1. GdLu3S6 (gadolinium lutetium sulfide) (P2_1/m): DFT (r2SCAN) atomic volume 22 Å^3/atom; vs experiment: volume = 22.55 Å³/atom (diffraction)
2. La-Au-Ga compound LaAu4Ga (Cmcm): DFT (r2SCAN) atomic volume 21 Å^3/atom
3. Pd-Cd-In compound Pd2CdIn5 (Amm2), at 2 GPa: DFT (r2SCAN) atomic volume 21 Å^3/atom
4. Cs2LiBiCl6 (cesium lithium bismuth chloride) (Fm-3m): PET-OMat-S (machine-learned potential) atomic volume 31 Å^3/atom
5. Ru-Ni-Al compound RuNi3Al4 (P4/mmm): PET-OMat-S (machine-learned potential) atomic volume 12 Å^3/atom
6. Sr2MoO5 (strontium molybdenum oxide) (C2), at 6 GPa: hybrid DFT (HSE06) atomic volume 16 Å^3/atom
7. Fe-Ir compound FeIr3 (Pm-3m): rSCAN (remark: not the ground state; doubtful) atomic volume 13 Å^3/atom
8. NaRhSe2 (sodium rhodium selenide) (R-3m): DFT (r2SCAN) atomic volume 20 Å^3/atom
9. K2HgSnTe2Se2 (Fmm2): r²SCAN+rVV10 atomic volume 31 Å^3/atom
10. ZnNiOS (P63mc): DFT (r2SCAN) atomic volume 14 Å^3/atom
11. C4H8N2O6U (C2/c): r²SCAN+rVV10 atomic volume 10 Å^3/atom; vs experiment: volume = 10.05 Å³/atom (193 K, diffraction)
12. rock-salt strontium monoselenide: DFT-LDA atomic volume 29 Å^3/atom; vs experiment: volume = 30.23 Å³/atom (diffraction)